Cs4GaAlBi4 (space group Pnma), (101) surface / r2SCAN meta-GGA (remark: perhaps lowered by a distortion) / surface formation energy 0.22 J/m2
Zr3Hf2Mg (space group No. 123) / r2SCAN meta-GGA (remark: metallic, and in good metals electrons carry most of the heat) / bulk/shear modulus ratio 2.00 / longitudinal elastic wave velocity (vl) 4.04 km/s / transverse sound velocity 2.21 km/s / average sound velocity 2.47 km/s / ΘD 258 K / minimum lattice thermal conductivity 0.58 W/m-K
MnCu2Cl6 (space group No. 14) / r2SCAN+U / VB1–VB2 splitting in the spin channel of the VBM 0.39 eV
Zr2AuN (space group Cmcm) / r2SCAN meta-GGA / Zr 4d electron count per atom (filled states) 2.8 / Zr 4d-band center vs. EF (occupied states) -2.82 eV / Au 5d electron count per atom (filled states) 9.5 / Au 5d-band center vs. EF (occupied states) -4.97 eV / N 2p electron count per atom (filled states) 4.1 / N 2p-band center vs. EF (occupied states) -5.11 eV
GaSiP (space group R3m) / r2SCAN meta-GGA / incompressibility 89 GPa
ScLiGeO4 (space group No. 62) / r2SCAN shifted to the HSE06 gap / long-wavelength limit of the optical refractive index n∞ 1.81 / high-frequency dielectric constant ε∞ 3.29 / refractive index at 589 nm 1.84 / birefringence in the long-wavelength limit 0.028 / birefringence (λ = 589 nm) 0.029 / Abbe number 46
Cu3Cr (space group No. 59), +2% (001) biaxial strain / PET-OMat-S (machine-learned potential) / energy relative to the unstrained structure 6.616 meV/atom / mean in-plane stress σ∥ (positive = tensile) 4.179 GPa
CaBaSiS4 (space group No. 11) / r2SCAN+rVV10 (remark: has imaginary modes; without LO-TO splitting) / highest-frequency Γ mode without LO–TO splitting 564 1/cm
TcHgF6 (space group No. 12) / r2SCAN+rVV10 / hull distance 0.0 meV/atom / cohesive energy per atom 3.72 eV atom⁻¹ / ρ 6.31 g/cm^3 / ΔHf (incl. SOC) -2.120 eV atom⁻¹
Sc3ZrCu2 (space group P4/mmm) / r2SCAN meta-GGA / density of states within about 0.4 eV of the Fermi energy 0.915 states/eV per atom / highest zone-center phonon frequency of the computed cell 243.5 1/cm
Sc2Ni3RhSi4 (space group P-4m2) / r2SCAN meta-GGA / Si 3p electron count per atom (filled states) 3.0 / Si 3p-band center vs. EF (occupied states) -4.10 eV
CdO (space group No. 225), +1.2% (001) biaxial strain / HISS / lowest zone-center optical phonon frequency (negative if imaginary) 223.3 1/cm
Sr3PdAs4 (space group Immm) / r2SCAN+rVV10 / color coordinate L* 64 / a* coordinate in CIELAB color space 2 / CIELAB b* -1 / C*ab 2
TiBa2SeS3 (space group No. 71) / r2SCAN+rVV10 / color coordinate L* 70 / a* coordinate in CIELAB color space -3 / CIELAB b* 12 / C*ab 12
AgTi2(PO4)3 (space group R-3c) / r2SCAN meta-GGA / r2SCAN band gap without spin-orbit coupling 2.32 eV
CdErCsTe3 (space group No. 63), uniaxial strain ∥ [001]: -0.75% / DFT (PBEsol) / unit-cell parameter a 4.403 Å / lattice parameter b 17.01 Å / c-axis length 11.49 Å / ρ 6.139 g/cm^3 / nearest-neighbor distance averaged over all atoms 3.010 Å / smallest first-neighbour distance of cadmium 2.773 Å; vs lab value: CdErCsTe3 (Cmcm): a = 4.463, b = 16.812, c = 11.706 Å (293 K, diffraction, on the paper's own axes); unstrained CdErCsTe3 (orthorhombic, Cmcm): density = 6.016 g/cm³ (X-ray density)